DFT results

* Rb2SrCdAs2 in P-4m2: r2SCAN electron effective mass 0.14 m_0
* CaSr3B8O16 in #3: r2SCAN E_form -2.91 eV/atom
* Sn2STe in #31: rVV10 lowest zone-center optical phonon frequency (negative if imaginary) 27.73 cm^-1
* Ag4O2N2S in #33: HSE06 calculated electronic band gap 1.88 eV
* (0001)-oriented In3Y5 surface in #193, top layer Y3In3, then 2 Y: r2SCAN workfunction 3.66 eV
* Ca2Pt2ZnAl in Ibam: r2SCAN hyperbolic bandwidth 0.00 eV, interband ε2 averaged over 800–2500 nm 29
* V2FeBa2O9 in #11: r2SCAN+U C46 -2.9 GPa
* Ag2ZnSnS4 (AZTS) in #121, Sr_Ag defect: HSE06 (+/0) defect level above the top of the valence band 1.32 eV, (+/0) defect level below the bottom of the conduction band 0.02 eV
* FrAgGeO3 in C2/m: r2SCAN energy above the convex hull 29 meV atom⁻¹, mass density 5.46 g/cm³, formation energy per atom including spin-orbit coupling -1.381 eV/atom
* Cd5MgS4TeSe in #8: PBEsol electron effective mass 0.12 m_0
* TaCrAlC in P63mc: r2SCAN maximum local spin magnetic moment μ_spin within a sphere 1.80 μ_B, E(best non-AM order) − E(best AM order) -14 meV per magnetic atom
* Mg3Al/a-HfO2 stack: r2SCAN with HSE06 band edges (remark: a learned potential made the glass; doubtful) Schottky barrier to the valence band 4.556 eV
* AlFeSm3S7 in #173: r2SCAN and PBEsol+U ε(0) 16.9
* AlGaN2 in #26: r2SCAN mean CLTE (100 K) 0.5 10⁻⁶/K, mean CLTE (200 K) 2.0 10⁻⁶/K, mean CLTE (300 K) 3.4 10⁻⁶/K, mean CLTE (400 K) 4.3 10⁻⁶/K, mean CLTE (500 K) 4.9 10⁻⁶/K, mean CLTE (700 K) 5.4 10⁻⁶/K
* Sn2Ca2S5 in #36: r2SCAN+rVV10 C44 3.8 GPa, C55 31.8 GPa, C66 10.8 GPa
* MgCN2 in Pnma, at 6 GPa: r2SCAN lowest zone-center optical phonon frequency (negative if imaginary) 116.6 cm^-1, average κL at 300 K 21.77 W/m-K, mean phonon thermal conductivity κph at 300 K, excluding phonon-isotope scattering 22.65 W/m-K
* orthorhombic perovskite lanthanum gallium oxide: BLYP, under hydrostatic pressure bulk modulus B 138 GPa; vs observed: bulk modulus 165 GPa (second-order Birch-Murnaghan fit to published V-P data)
* α-aluminum(III) oxide, Zn_Al–Zn_Al: HSE06 (remark: shallow levels aren't counted) most positive stable charge state 2 e, most negative stable charge state -2 e
* BaTl2O4 in #87: r2SCANh ε(0) 15.1
* Al4GaAs2Sb3 in #119, biaxial ε∥ = -1.5%, (001) plane: HSE06 calculated electronic band gap 1.57 eV
* Rb2SiS4 in #12: r2SCAN+rVV10 shifted to the HSE06 gap index of refraction for b-polarized light (589 nm) 1.92, refractive index at 589 nm at 11° to the c axis 1.96, index of refraction at 21° to the a-axis for a wavelength of 589 nm 2.23
* HfZr2N3 in P21/m: HSEsol calculated electronic band gap 0.00 eV
* CsSH in I4/m, electrons: r2SCAN + spin-orbit coupling thermopower S with 1e+18 carriers/cm³ at 300 K -446 uV/K, thermopower S with 1e+19 carriers/cm³ at 300 K -252 uV/K, thermopower S with 1e+20 carriers/cm³ at 300 K -93 uV/K, thermopower S with 1e+21 carriers/cm³ at 300 K -34 uV/K
* ZnSnAs2(101) on top of CdSnAs2(101), fit 3: r2SCAN+rVV10 with dielectric-dependent hybrid r2SCAN band edges (remark: not checked against measurements) valence band lineup (ZnSnAs2 measured from CdSnAs2) 0.02 eV, conduction band lineup (ZnSnAs2 measured from CdSnAs2) 0.46 eV